compound  symmetry  system  functional  volume [Å³ per atom]  experimental value
monoclinic Ba<sub>6</sub>BiSb<sub>2</sub>Br<sub>3</sub>  C2/m  -  r2SCAN+rVV10  41.8  -
rhombohedral BiInS<sub>3</sub>  R3m  -  HSE06+D3  24.4  -
Nb2Fe3Co9P7  P-6  -  r²SCAN  11.2  -
TiRhAg2  I4/mmm  at 4.5 GPa  OFR2  15.0  -
tetragonal Li<sub>2</sub>CdGeS<sub>4</sub>  I-4  -  r²SCAN  21.5  Li2CdGeS4 (Pmn21): volume 21.10 Å³/atom (296 K, diffraction)
tetragonal Pb<sub>4</sub>BeS<sub>4</sub>Te  I4/m  -  GGA-PBEsol  24.2  -
BaMnCoP2  I-4m2  -  HSE  17.6  -
monoclinic ordered Ga<sub>0.125</sub>Al<sub>0.875</sub>P<sub>0.25</sub>As<sub>0.75</sub>  Pm  -  HSE  22.2  -
SrSO  Imm2  -  r2SCAN+D3(BJ)-ATM  20.8  -
KHg2GaTe4  I-42m  -  GGA-PBEsol  34.7  -
tetragonal Sc<sub>2</sub>PdAu<sub>3</sub>  P4mm  -  HSE  18.0  -
TlCo3S5  C2/m  -  r2SCAN+rVV10  16.5  -
rhombohedral Na<sub>4</sub>PaU<sub>3</sub>N<sub>8</sub>  R-3m  -  r²SCAN  15.2  -
Na5NpO4  C2/m  -  r2SCAN+U  17.0  -
Ba2Sr2Sb2O  I4/mmm  -  N12  32.2  -
monoclinic Cu<sub>13</sub>Ge<sub>2</sub>  C2/m  -  r²SCAN  11.9  -